First-principles data

[r²SCAN] Zr2TiInO [P4/mmm]: ħω_p (intraband, unscreened) = 2.79 eV, lowest bare plasma energy over all polarisations = 2.21 eV, lowest plasmon frequency = 14.81 eV, −Re(ε)/Im(ε) at a wavelength of 633 nm = 0.00, percentage of solar radiation absorbed by an opaque slab = 43 %, daylight transmittance of a 10 nm film = 20 %
[r²SCAN] MnRhGe [P-62m]: N_3d(EF) of Mn in states/(eV·Mn atom) = 0.21, N_4d(EF) of Rh in states/(eV·Rh atom) = 0.32, N_4s(EF) of Ge in states/(eV·Ge atom) = 0.031, N_4p(EF) of Ge in states/(eV·Ge atom) = 0.18
[rVV10] MgWO4 [C2/c] (remark: without LO-TO splitting): maximum zone-center phonon frequency (no LO-TO splitting) = 897 1/cm [measured: MgWO4 (P2/c): highest zone-centre phonon 917 cm⁻¹ (Raman spectroscopy)]
[PBEsol] Pb4SnSeTe4 [I4/mmm]: K0 = 46 GPa
[HSE06] Ge2ON2 [Cmc21], V_{Ge}: (2+/+) thermodynamic transition level above the valence band edge = 1.17 eV, (2+/+) thermodynamic transition level below the conduction band edge = 3.26 eV, (+/0) thermodynamic transition level above the valence band edge = 1.78 eV, (+/0) thermodynamic transition level below the conduction band edge = 2.65 eV, (0/2-) thermodynamic transition level above the valence band edge = 3.43 eV, (0/2-) thermodynamic transition level below the conduction band edge = 1.01 eV
[r2SCAN with HSE06 band edges] Sr3B2S6 [C2/c], V_{Sr}, 4e (0, 0.02, 0.25): (-/2-) thermodynamic transition level above the valence band edge = 1.21 eV, (-/2-) thermodynamic transition level below the conduction band edge = 2.09 eV
[r²SCAN] AgMgAsS4 [I-4]: cell volume per atom = 22.6 A^3/atom
[r²SCAN] FeCoB [Fmmm], (001) surface, ending in Co over 2 B: work function = 4.49 eV
[HSE06 with spin–orbit coupling] YCu2ScO4 [P-3m1], holes in the valence band: (PF/τ)_max (300 K) = 33 ×10¹⁰ W/(m K² s), (PF/τ)_max (600 K) = 63 ×10¹⁰ W/(m K² s), (PF/τ)_max (900 K) = 83 ×10¹⁰ W/(m K² s)
[r²SCAN] Ta5VMo4 [P4/mmm]: formation enthalpy = -0.16 eV atom⁻¹
[r2SCAN shifted to the HSE06 gap with spin–orbit coupling] In2PoSe2 [I41md]: ordinary refractive index at 589 nm = 3.05, refractive index along the c axis at 589 nm = 3.10
[revPBE] layered LiVO2: formation enthalpy = -2.11 eV atom⁻¹